With HSE06 hybrid DFT, we obtain for Hf₂N(001) surface in Pnnm, no. 58 (thickness t = 8.0 Å) a calculated E_gap of 0.00 eV.
Calculations on MoCo metallic glass (atomic ratio Mo:Co = 77:23) with r2SCAN meta-GGA (remark: a learned potential made the glass; some cells are partly ordered) yield a harmonic vibrational heat capacity per unit mass at 100 K of 0.178 J/(g K), a harmonic vibrational heat capacity per unit mass at 150 K of 0.227 J/(g K), a harmonic vibrational heat capacity per unit mass at 200 K of 0.249 J/(g K), a harmonic vibrational heat capacity per unit mass at 250 K of 0.261 J/(g K), a harmonic vibrational heat capacity per unit mass at 300 K of 0.268 J/(g K) and a harmonic vibrational heat capacity per unit mass at 400 K of 0.275 J/(g K).
Calculations on Ag₂BaSe₆Te₂ in P-1, no. 2 with r²SCAN+rVV10 yield a n(Ag 4d) per atom summed over filled states of 9.8, a centroid of the occupied Ag 4d PDOS (E_VBM = 0) of -3.66 eV, a n(Ba 5p) per atom summed over filled states of 6.0, a centroid of the occupied Ba 5p PDOS (E_VBM = 0) of -12.85 eV, a n(Te 5s) per atom summed over filled states of 1.9 and a centroid of the occupied Te 5s PDOS (E_VBM = 0) of -11.79 eV.
With r2SCAN meta-GGA, we obtain for CaNiAl5 in P4/mmm a λ_dip (reflectance) of 460 nm and a minimum reflectance of the dip of 55 %.
Calculations on As₄GeRb₂Zn₃ in C222, no. 21 with a learned potential, on slabs that it relaxed and DFT didn't yield an average surface energy of the equilibrium crystal shape from slabs relaxed with a machine-learned potential rather than DFT of 0.45 J/m², a percentage area of the dominant form in the equilibrium habit, from slabs optimised with a machine-learned interatomic potential and not DFT of 67 %, an equilibrium morphology flatness from MLFF-optimised slabs without DFT re-optimisation of 1.531, a Wulff shape elongation (MLIP-relaxed slabs, no DFT relaxation) of 1.02 and a sphericity of the equilibrium crystal shape from slabs relaxed with a machine-learning potential rather than DFT of 0.89.
With r2SCAN meta-GGA, we obtain for GeRh₃Zn₂ in P-3m1, no. 164 a K_0 of 208 GPa.
Calculations on C15 GdFe2 in Fd-3m with rVV10 yield a total magnetic moment per atom of 1.33 μB/atom. Experiment gives it a net moment of 1.31 μB/atom (at 5 K, by SQUID magnetometry, on a polycrystal).
With optPBE-vdW, we obtain for AgCuZr₄ in Cmmm, no. 65 a ΔE_f of -0.12 eV/atom.
Calculations on CsNp2Se6 in C2/m with r²SCAN+rVV10 yield a Cs-site V_zz of -8.86 ×10²¹ V/m², an EFG asymmetry parameter η at the Cs site of 0.11, an abs(C_Q) for Cs of 0.735 MHz and a maximum cesium nuclear quadrupole resonance (NQR) frequency of 0.157 MHz.
With the study of doping limits (r²SCAN+rVV10, against HSE06's band edges), we obtain for Ag₂Se in Pnma, no. 62 an n-type Fermi-level pinning position below the conduction band edge of -0.46 eV.
Calculations on AuFePSr in P4/nmm, no. 129 with r²SCAN with spin–orbit coupling yield a magnetocrystalline anisotropy K of 0.27 MJ/m³ and an E_MAE of 0.14 meV per magnetic atom.
Calculations on the interface of In₀.₅Ga₀.₅As₀.₉₃₇₅P₀.₀₆₂₅ with In₀.₄₃₇₅Al₀.₅₆₂₅As₀.₅₆₂₅P₀.₄₃₇₅ grown on InP(001) with HSE06 with spin–orbit coupling yield a CBO (In₀.₄₃₇₅Al₀.₅₆₂₅As₀.₅₆₂₅P₀.₄₃₇₅ relative to In₀.₅Ga₀.₅As₀.₉₃₇₅P₀.₀₆₂₅) of 0.719 eV, a VBO (In₀.₅Ga₀.₅As₀.₉₃₇₅P₀.₀₆₂₅ relative to In₀.₄₃₇₅Al₀.₅₆₂₅As₀.₅₆₂₅P₀.₄₃₇₅) of 0.377 eV, a calculated E_g(In₀.₅Ga₀.₅As₀.₉₃₇₅P₀.₀₆₂₅) of 0.698 eV and a calculated E_g(In₀.₄₃₇₅Al₀.₅₆₂₅As₀.₅₆₂₅P₀.₄₃₇₅) of 1.793 eV.
With r2SCAN meta-GGA, we obtain for Ba₂O₆PdTh in Fm-3m, no. 225 a n(Th 5f) per atom summed over filled states of 0.8, a centroid of the occupied Th 5f PDOS (E_VBM = 0) of -1.80 eV, a n(O 2p) per atom summed over filled states of 4.9 and a centroid of the occupied O 2p PDOS (E_VBM = 0) of -2.02 eV.
Calculations on Ru₂W in C2/m, no. 12 with r2SCAN meta-GGA yield a mean imaginary dielectric constant ε₂ due to interband transitions at wavelengths of 800 to 2500 nm of 62.
Calculations on Ga₅H₉ in I4mm, no. 107 (external pressure of 1 GPa) with TASK yield an optical transition energy (median) of 6.615 eV.
With HSE06 hybrid DFT, we obtain for SrMgSn in P63mc a calculated E_gap of 0.00 eV.
Calculations on MgPt₂SnSr in I-4m2, no. 119 with SCAN yield a calculated E_gap of 0.00 eV.
With r2SCAN meta-GGA, we obtain for Ga₂InIr₂ in P4/mbm, no. 127 a lightness in the CIE L*a*b* color space of 79, a color coordinate a* of -2, a CIELAB b* of -1 and a CIELAB chroma C* of 2.
Calculations on hole carriers in half-Heusler InLiSn in F-43m, no. 216 with r²SCAN with spin–orbit coupling (remark: The undoped crystal's own electrons and holes change the coefficient by 10 μV/K or more up to 10²⁰ per cm³ at 300 K, up to 10²⁰ at 600 K and up to 10²⁰ at 900 K, and the second set's often at heavier doping and lower temperature too. Those values, of which some even have their sign reversed, hang on the overlap, and on giving electrons and holes the same relaxation time. r2SCAN can close a real gap. HSE06 gives these bands no gap) yield a peak relaxation-time-normalized power factor at 300 K of 5.3 ×10¹⁰ W/(m K² s), a peak relaxation-time-normalized power factor at 600 K of 18 ×10¹⁰ W/(m K² s) and a peak relaxation-time-normalized power factor at 900 K of 37 ×10¹⁰ W/(m K² s).
With r2SCAN meta-GGA, we obtain for AuLaMgZn in F-43m, no. 216 an ε″ (interband, 0.5 eV) of 54, an ε″ (interband, 0.75 eV) of 36, an ε″ (interband, 1 eV) of 33, an ε″ (interband, 1.25 eV) of 43, an ε″ (interband, 1.5 eV) of 41 and an ε″ (interband, 2 eV) of 12.
With HSE06 hybrid DFT, we obtain for Pd2ZrO6 in P-31m a calculated smallest direct band-gap energy E_g,dir of 2.83 eV and a calculated E_g (with SOC) of 2.81 eV.
Calculations on CdOSc₂ in R-3m, no. 166 with RPA@r²SCAN yield a ΔE_f of -1.63 eV/atom.
With r2SCAN meta-GGA, we obtain for Sc2MnGa8 in P4/mmm a largest spin magnetic moment in an atom-centered sphere of 2.88 Bohr magnetons.
Calculations on NiPtV₆ in Pm-3, no. 200 with DFT (PBEsol) (remark: without LO-TO splitting) yield a highest-frequency Γ mode without LO–TO splitting of 313 cm^-1.
With r2SCAN meta-GGA, we obtain for TiW₇ in Im-3m, no. 229 a K_0 of 294 GPa.
With r2SCAN meta-GGA, we obtain for RTP (O₅PRbTi) a density-of-states mass of conduction electrons of 11 m_e, a N_C (300 K) of 9.5e+20 cm⁻³, a splitting between the lowest and second-lowest conduction bands of 0.00 eV, a hole mass of 8.8 m_e, a valence-band density-of-states effective mass of 9.2 m_e and a N_v at 300 K of 7e+20 cm⁻³.
With r2SCAN meta-GGA, we obtain for AlAuY₂ in P4/mmm, no. 123 an ε″ (interband, 3 eV) of 13 and an ε″ (interband, 5 eV) of 5.1.
With DFT-LDA, we obtain for a neutral vacant Mg site (VMg) in Mg₂Rh in I4/mmm, no. 139 (27 atoms/cell) a N(E) within ~0.4 eV of E_F of 0.382 states/eV per atom.
With PBE0, we obtain for Cd₅MgSe₄Te₂ in P3m1, no. 156 (+1.6% [11-20] uniaxial strain) a calculated smallest valence-to-conduction band gap at the same k-point of 1.671 eV.
With r²SCAN shifted to the HSE06 gap with spin–orbit coupling, we obtain for Rb3BiV2O8 in P-3m1 an E_onset (direct absorption, α = 1/μm) of 4.18 eV, a calculated excess of the optical onset over the energy gap of 0.02 eV, an E_onset (direct absorption, α = 10/μm) of 4.18 eV, an α at 589 nm (direct transitions only) of 0.00 per μm and a theoretical maximum power conversion efficiency of a 0.5 μm thick solar cell from direct absorption of 0.0 %.
Calculations on ordered Mg₀.₅Cd₀.₅Te in Pmc2₁, no. 26 with GW (G₀W₀@r²SCAN) yield a calculated smallest direct band-gap energy E_g,dir of 2.89 eV, a quasiparticle weight at the valence band maximum of 0.78, a QP weight at the CBM of 0.80, a calculated E_g (with SOC) of 2.64 eV and a calculated lowest direct energy gap with spin–orbit effects of 2.64 eV.
With r²SCAN+rVV10, we obtain for ordered InAs₀.₂₅P₀.₇₅ in P-43m, no. 215 a volume of 26.1 Å³/atom.